First-principles data

Compound & Symmetry & Case & Method & Remark & Result \\
\hline
ZnBe2S3 & #36 & - & a hybrid's calculation of manganese's light (HSE06 ΔSCF on r2SCAN+U's structure, scaled to measurement) & - & photon energy of Mn(II) emission 2.078 eV \\
Ba2MgRe2N6 & #166 & - & r2SCAN meta-GGA & - & ΔE_hull 33 meV per atom; atomisation energy per atom 5.25 eV/atom; density ρ 6.49 g/cm³; heat of formation with spin-orbit effects included -0.729 eV/atom \\
ScPdIn5 & #123 & - & r2SCAN meta-GGA & - & worst-axis resistivity scaling figure of merit ρ0 × λ 27.2 ×10⁻¹⁶ Ω m² \\
MgYCu2 & #225 & - & HSE06 hybrid DFT & without LO-TO splitting & ω_max(Γ) 228 cm-1 \\
Sr3Cu4Si2 & #12 & - & r2SCAN meta-GGA & - & average Bader volume per Sr atom 20.4 Å³; average Bader volume per Cu atom 19.3 Å³; average Bader volume per Si atom 25.8 Å³ \\
LiZrRhSn & #216 & - & DFT (PBEsol) & - & unit-cell edge length a 6.399 Å; density ρ 8.108 g/cm³; nearest-neighbor distance averaged over all atoms 2.771 Å \\
BaSrTi2O6(110) [perovskite (100)] deposited on SrBi2Ta2O9(100) & - & - & r2SCAN+rVV10 & - & smallest cross-interface atomic separation 1.94 Å; interface dipole -1.22 eV \\
CoCu3Al4 & P4/mmm & (110) surface, 10.3 Å film & WC & - & electronic DOS in a window of about ±0.2 eV centered on the Fermi energy 0.347 states/eV per atom; spin polarisation in the vicinity of the Fermi level -11.07 %; maximum local spin moment 0.459 μB \\
CuBe2GaS4 & #82 & (102) slab & r2SCAN meta-GGA & - & γ_surf 0.63 J/m^2 \\
CaMg3Co2H12 & #115 & - & r2SCAN meta-GGA & - & net spin moment 0.00 μ_B/atom \\
ordered PbS0.2Se0.6Te0.2 & #160 & - & SCAN0 & - & calculated band-gap energy 1.61 eV \\
Y3BiSe6 & #11 & missing Se atom (VSe), Wyck. 2e, frac. coords [0.38, 0.25, 0.53] & DD-RSH-CAM & further charges may be stable & (2+/0) charge transition level above the VBM 1.24 eV; (2+/0) charge transition level below the CBM 1.03 eV \\
SrZrAs2O8 & C2/m & - & BLYP & - & calculated band-gap energy 3.12 eV \\
Zr4InN2S & #187 & in the Zr4InC2S lattice & r2SCAN meta-GGA & - & ρ(300 K) 41.0 μΩ-cm \\
AuRhGeSeS3 & #12 & - & GW (G₀W₀@r2SCAN) & - & calculated band-gap energy 0.92 eV \\
BiZnInS4 & #74 & - & r2SCAN shifted to the HSE06 gap & - & long-wavelength refractive index 2.81; ε∞ 7.87; index of refraction n for 589 nm light 3.10; birefringence in the long-wavelength limit 0.044; birefringence at 589 nm 0.040; direct optical absorption onset E_onset at 1 μm⁻¹ 2.47 eV \\
Sr2LaZn2 & P4/mbm & - & r2SCAN meta-GGA & - & CIE 1976 lightness 83; CIELAB a* -1; b* value 10; C*ab 10 \\
Sc3Co2Si3 & #63 & (010) slab, outermost layer 2 Sc, subsurface 2 Si & r2SCAN meta-GGA & - & outward relaxation of surface Sc atoms relative to the slab center -0.14 Å \\
Ti4RuCo4Ni & P4/mmm & -0.75% biaxial strain in the (001) plane & r2SCAN meta-GGA & - & unit-cell edge length a 2.992 Å; c-axis lattice parameter 13.98 Å; density ρ 7.787 g/cm³; nearest-neighbor distance averaged over all atoms 2.508 Å; d_min(Ru–first shell) 2.626 Å; longest Ru–X distance (X = first-shell neighbor) 2.992 Å \\
CsRbNaTlF6 & #216 & - & r2SCAN meta-GGA & - & energy gain on self-trapping of an excess electron 1.27 eV; electron polaron level below the CBM 3.11 eV; self-trapping energy EST of an electron polaron on a metal or metalloid atom 1.27 eV \\
ZrSeS2 & P21/m & - & r2SCAN+rVV10 & - & Zr root mean square displacement (1D RMSD) at 0 K 0.036 Å; Se root mean square displacement (1D RMSD) at 0 K 0.039 Å; S root mean square displacement (1D RMSD) at 0 K 0.055 Å \\
YNiAg & Pmma & - & MACE-MPA-0 (machine-learned potential) & - & lowest zone-center optical phonon frequency (negative if imaginary) 34.86 cm-1 \\
NaSnSb & P63mc & - & r2SCAN+rVV10 & - & frequency of the uppermost Sb NQR line 32.8 MHz \\
Sr2Ir(OH)8 & #14 & - & r2SCAN meta-GGA & - & O rms displacement from equilibrium along a, ⟨u_a²⟩^(1/2), at 298 K 0.102 Å; O rms displacement from equilibrium along b, ⟨u_b²⟩^(1/2), at 298 K 0.106 Å; u_rms,∥c(O, 298 K) 0.107 Å; H rms displacement from equilibrium along a, ⟨u_a²⟩^(1/2), at 298 K 0.152 Å; H rms displacement from equilibrium along b, ⟨u_b²⟩^(1/2), at 298 K 0.169 Å; u_rms,∥c(H, 298 K) 0.165 Å \\
Ta3B2 & P4/mbm & - & r2SCAN meta-GGA & - & maximum phonon frequency 614 cm-1; average phonon wavenumber 317 cm-1; θD (from mean phonon frequency) 609 K; largest phonon band gap 249 cm-1; ZPE 59.0 meV per atom; constant-volume specific heat capacity at 298 K 0.177 kJ/(kg K) \\
MnRe3Al2 & #38 & - & MACE-MPA-0 (machine-learned potential) & - & polycrystalline shear modulus in the Voigt-Reuss-Hill approximation 109.8 GPa; E_VRH 283.4 GPa; maximum zone-centre phonon frequency ω_max of the modelled cell 281.7 cm-1; alloy formation enthalpy from the I4/mmm parent compounds Mn2Al and Re2Al 16.02 meV per atom; Poisson's ratio (Hill) 0.290; polycrystalline longitudinal elastic wave velocity vl 5.278 km/s \\
MgAl2GeN4 & #31 & - & r2SCAN+rVV10 & - & mean atomic volume 11.0 Å^3/atom \\
RbInTe2 & I4/mcm & - & phonons at Γ and the response to a field (r2SCAN+rVV10) & - & static relative permittivity supplied to AMSET 9.4; effective phonon energy for polar optical scattering 18 meV \\
MgMnN2 & #166 & - & r2SCAN meta-GGA & - & mean Bader effective charge QB of Mg 1.72 e; mean Bader effective charge QB of Mn 1.68 e; mean Bader effective charge QB of N -1.70 e \\
SrTeO3 & #14 & - & r2SCAN meta-GGA & - & ε∞ 3.45; ionic contribution to the dielectric constant 5.77; index of refraction 1.86; birefringence magnitude 0.117; sub-bandgap reflectance 0.090; αe 9.22 Å³ per formula unit \\
3C-SiC & F-43m & Gd on C's site & HSE06 hybrid DFT & further charges may be stable; 4f levels left out & (3+/2+) charge transition level above the VBM 1.12 eV; (3+/2+) charge transition level below the CBM 1.11 eV; (2+/+) charge transition level above the VBM 1.60 eV; (2+/+) charge transition level below the CBM 0.63 eV \\
Y3Ni3Cu & #63 & - & r2SCAN meta-GGA & - & density ρ 6.52 g/cm³; E_compound − E_competing phases 2 meV per atom; atomisation energy per atom 4.66 eV/atom; N(EF) 0.62 per eV per atom \\